Simulation summary

With HSE06, we obtain for CaAgBiSe3 (calcium silver bismuth selenide) (P21/m, #11) a calculated smallest direct band-gap energy E_g,dir of 1.77 eV, a calculated electronic band gap E_g with SOC included of 0.96 eV and a calculated min. direct gap (incl. SOC) of 1.05 eV.
Calculations on NaMnBrF2 (P21/m, #11) with HSE06 yield a calculated smallest direct band-gap energy E_g,dir of 4.97 eV.
Calculations on KGaGe2F8 (P-1, #2) with HSE06 yield a calculated smallest direct band-gap energy E_g,dir of 5.29 eV and a calculated electronic band gap E_g with SOC included of 5.29 eV.
With r²SCAN+U+rVV10, we obtain for NiMn(OH)2Cl2 (P3m1) a calculated smallest direct band-gap energy E_g,dir of 2.56 eV.
With r²SCAN+rVV10, we obtain for BaCdSb (barium cadmium antimonide) (C2/m, #12) a calculated smallest direct band-gap energy E_g,dir of 0.92 eV and a calculated electronic band gap E_g with SOC included of 0.49 eV.
Calculations on Ba2HgS5 (barium mercury sulfide) (Pnma, #62) with optB88-vdW yield a calculated smallest direct band-gap energy E_g,dir of 1.56 eV.
With HSE06, we obtain for Tl3GdBr6 (thallium gadolinium bromide) (C2, #5) a calculated smallest direct band-gap energy E_g,dir of 4.05 eV and a calculated electronic band gap E_g with SOC included of 3.69 eV.
With HSE06, we obtain for La3SiN4F (Pnma, #62) a calculated smallest direct band-gap energy E_g,dir of 3.14 eV and a calculated electronic band gap E_g with SOC included of 3.03 eV.
Calculations on RbUI4 (rubidium uranium iodide) (C2/m, #12) with r²SCAN+rVV10 yield a calculated smallest direct band-gap energy E_g,dir of 1.00 eV and a calculated electronic band gap E_g with SOC included of 0.78 eV.
With r²SCAN, we obtain for CdSb2O4 (P42/mbc, #135) a calculated smallest direct band-gap energy E_g,dir of 3.06 eV.
Calculations on Cs2TiO2S (Cmcm, #63) with HSE06 yield a calculated smallest direct band-gap energy E_g,dir of 3.94 eV and a calculated electronic band gap E_g with SOC included of 3.76 eV.
Calculations on Sb2SeS2 (C2/m) with HSE06 yield a calculated smallest direct band-gap energy E_g,dir of 1.46 eV, a calculated electronic band gap E_g with SOC included of 1.37 eV and a calculated min. direct gap (incl. SOC) of 1.40 eV. In experiments on Sb2SeS2 (alloy, Pnma), the band gap is 1.42 eV (film, optical transmission).
Calculations on Zn2SeS (P-4m2) with HSE06 yield a calculated smallest direct band-gap energy E_g,dir of 2.82 eV.
Calculations on Ag2CuAuO4 (Immm) with HSE06 yield a calculated smallest direct band-gap energy E_g,dir of 1.55 eV, a calculated electronic band gap E_g with SOC included of 1.14 eV and a calculated min. direct gap (incl. SOC) of 1.45 eV.
Calculations on olivine-type BeAl2O4 (using the r²SCAN-relaxed structure) with DD-r²SCANH yield a calculated smallest direct band-gap energy E_g,dir of 10.47 eV. In the lab, it shows a band gap of 9.0 eV (approximate value).
Calculations on C16H26N2S2 (P-1, #2) with HSE06 yield a calculated smallest direct band-gap energy E_g,dir of 4.19 eV and a calculated electronic band gap E_g with SOC included of 4.06 eV.